Q: What does PBEsol give for ordered Ta0.5Nb0.5C (P4/mmm, tetragonal)?
A: The incompressibility is 333 GPa.

In the lab, unstrained AlAs (zinc blende, F-43m) shows a highest zone-centre phonon of 363 cm⁻¹ (Raman).
Q: What does LDA give for zinc-blende AlAs (F-43m) (+4.5% uniaxial strain along [001], other dimensions held) (remark: without LO-TO splitting)?
A: The maximum zone-center phonon frequency (no LO-TO splitting) is 346 1/cm.

Task: estimate the r2SCAN with the coupling to phonons result for LiZrRuSn intermetallic (F-43m, cubic).
Answer: electronic specific heat coefficient γ calculated with r2SCAN 24.72 mJ/(mol K²)

Task: estimate the PBEsol result for AuCu3-type Pt3Y (remark: without LO-TO splitting).
Answer: maximum zone-center phonon frequency (no LO-TO splitting) 204 1/cm

Q: What does r2SCAN give for La2RhGa (Amm2)?
A: The net spin moment is 0.0 Bohr magnetons per atom.

Experimentally, BaNiO3 (P63/mmc) has a volume of 13.20 Å³/atom (diffraction).
Task: estimate the r2SCAN result for 2H-BaNiO3 (P63/mmc, hexagonal).
Answer: mean atomic volume 13 Å³ per atom

In the lab, Pt3V (I4/mmm) shows a saturation moment per atom of 0.025 μB (4.2 K, high-field magnetization to 150 kOe).
Task: estimate the r2SCAN result for TiAl3-type Pt3V.
Answer: net spin moment 0.0 Bohr magnetons per atom

Q: What does AM05 give for PdTi intermetallic (P4/mmm, tetragonal) (on the lattice of PdCd) (remark: doubtful)?
A: The net spin moment is 0.0 Bohr magnetons per atom.

Q: What does r2SCAN give for ZrMnBe (Cmcm)?
A: The ΔH_f is -0.1 eV/atom.

Q: What does r2SCAN give for Tl2I3Br (I4mm)?
A: The static dielectric constant ε_0 is 22.

Task: estimate the r2SCAN result for NpRu2Si2 (I4/mmm).
Answer: net spin moment 0.0 Bohr magnetons per atom

Task: estimate the r2SCAN result for lanthanum vanadium oxide (LaV3O9) (P21/m, monoclinic).
Answer: mean atomic volume 13 Å³ per atom